Calculated properties

NaMnRuBr6 (space group #149) by r2SCAN+U+rVV10 (remark: the magnetic order is undecided) -> largest site-resolved magnetic moment 4.53 μB, spontaneous magnetization 0.00 T, energy of the lowest non-ferromagnetic order relative to the ferromagnetic state -1 meV per magnetic atom
Sc4N3S (space group #166) by r²SCAN -> lowest principal value of ρe-ph at 300 K from the r2SCAN functional 13.58 μΩ-cm, ratio of the largest to the smallest principal resistivity calculated with r2SCAN 8.8, electrical resistivity due to phonon scattering at 77 K, calculated with Ziman's formula and the r2SCAN functional 0.69 μΩ-cm, r2SCAN phonon-limited TCR at 300 K 0.495 % per K, Drude momentum relaxation time at T = 300 K calculated with r²SCAN 22.4 fs, r2SCAN plasma frequency 3.37 eV
TaSiC2 (space group #156) by PET-MAD-S 1.6 (machine-learned potential) -> atomic volume 12.3 Å^3/atom
C2N2SeS2 (space group #62) by r2SCAN+D4 -> net magnetic moment μ 0.00 μB/atom
nepheline (NaAlSiO4) by r2SCAN+rVV10 -> formation energy from the elements -2.97 eV/atom; vs experiment: formation enthalpy = -2094.7 kJ/mol, or -3.1014 eV/atom (nepheline, 298 K)
CaF2 (calcium difluoride) (space group #225), cell parameters taken from CdF2 by HSE -> calculated Eg 9.66 eV; vs experiment: unstrained CaF2 (fluorite, Fm-3m): band gap = 12.0 eV
CsMnScTe3 (space group Cmcm) by r2SCAN+rVV10 -> calculated density 5.03 g/cm³, cohesive energy per atom 3.88 eV/atom
KAsBr4 (space group Pnna) by r2SCAN+rVV10 -> calculated density 3.73 g/cm³, ΔE vs. competing phases 40 meV/atom, cohesive energy per atom 2.60 eV/atom
BaTe2 (barium ditelluride) (space group #140) by r²SCAN -> calculated density 5.49 g/cm³, ΔE vs. competing phases -16 meV/atom, cohesive energy per atom 3.62 eV/atom
BaAg2ZrTe4 (space group #35), uniaxial strain ∥ [100]: +2% by HSE03 -> calculated Eg 1.75 eV
Be2TiO4 (space group R-3), (11-20) surface by r²SCAN -> surface energy γ 1.23 J m-2
TiTa2Ru3 (space group #164) by GGA-PBE -> net magnetic moment μ 0.00 μB/atom
Al2Ge (space group I4/mcm), on the lattice of Hf2Ge by SCAN -> D(E) averaged from about 0.2 eV below to about 0.2 eV above EF 0.408 states/eV per atom
B1 titanium(IV) carbide, (001) in-plane biaxial strain of +0.8% by r²SCAN -> calculated Eg 0.00 eV
NaI7O18 (space group P3) by r2SCAN+rVV10 -> calculated density 5.15 g/cm³, cohesive energy per atom 2.80 eV/atom
V2RuOs (space group #225) by r²SCAN -> largest site-resolved magnetic moment 0.87 μB, spontaneous magnetization 0.33 T, magnitude of the spin polarization at the Fermi level 71 %, energy of the lowest non-ferromagnetic order relative to the ferromagnetic state 48 meV per magnetic atom
Pt2Al3 (space group #164), (0001) in-plane biaxial strain of +3% by r²SCAN -> D(E) averaged from about 0.2 eV below to about 0.2 eV above EF 0.178 states/eV per atom, intraband plasma frequency ωp (isotropic average) 5.547 eV, in-plane Drude plasma frequency 6.030 eV, orientation-averaged ρλ product 16.65 10⁻¹⁶ Ω m², ρλ perpendicular to the c-axis 14.09 10⁻¹⁶ Ω m², c-axis resistivity–mean free path product 26.14 10⁻¹⁶ Ω m²
CuInTe2 (space group I-42d), at 3 GPa by GGA-PBEsol (remark: without LO-TO splitting) -> top zone-centre optical mode 204 cm^-1
Heusler TiPd2Al (space group Fm-3m) by GGA-PBEsol -> bulk modulus K 176 GPa
NbTa (space group Pm-3m) by GGA-PBEsol -> ΘD (elastic) 258.0 K; vs experiment: NbTa (alloy, Im-3m): Debye temperature = 260 K (calorimetric, low-temperature specific heat)
ReAl (space group P4/nmm) by r²SCAN -> calculated density 12.55 g/cm³, ΔE vs. competing phases -25 meV/atom, cohesive energy per atom 5.93 eV/atom, D(EF) 0.15 per eV per atom
KTiF4 (space group #123) by r2SCAN+U -> calculated density 2.68 g/cm³, ΔE vs. competing phases 76 meV/atom
BaCo2O4 (space group #11), temperature: 300 by Boltzmann equation in r2SCAN+U -> orientation-averaged phonon thermal conductivity at T = 300 K from r²SCAN+U Boltzmann transport calculations 26.71 W/mK, wave-like tunneling fraction of the lattice thermal conductivity at 300 K from the Boltzmann transport equation with r2SCAN+U 1 %
wurtzite aluminium nitride (space group #186), uniaxial strain ∥ [11-20]: -2.25% by GW (G₀W₀@PBEsol) -> calculated Eg 5.96 eV; vs experiment: unstrained AlN (hexagonal, P63mc): band gap = 5.9 eV (293 K)
Li2PbBi2 (space group #107) by r2SCAN+rVV10 -> calculated Eg 0.00 eV
VFeSb (space group F-43m), at 2 GPa by GGA-PBEsol (remark: without LO-TO splitting) -> top zone-centre optical mode 289 cm^-1
LaBeH5 (space group #44) by r²SCAN -> calculated Eg 0.00 eV
MnFeO3 (space group #5) by r2SCAN+U -> energy of the lowest non-ferromagnetic order relative to the ferromagnetic state -135 meV per magnetic atom
SrSn2Si2 (space group P-3m1) by GGA-PBE -> D(E) averaged from about 0.2 eV below to about 0.2 eV above EF 0.258 states/eV per atom
BaInSn3 (space group #107) by anisotropic Eliashberg theory in PBEsol -> critical temperature within the anisotropic Migdal–Eliashberg formalism 1.6 K
Li2PtGa (space group #216) by GGA-PBEsol -> atomic volume 13.4 Å^3/atom; vs experiment: volume = 13.97 Å³/atom (diffraction)
Y5Si3 (space group #193) by GGA-PBE -> calculated Eg 0.00 eV; vs experiment: band gap = 0 eV (a metal, no gap)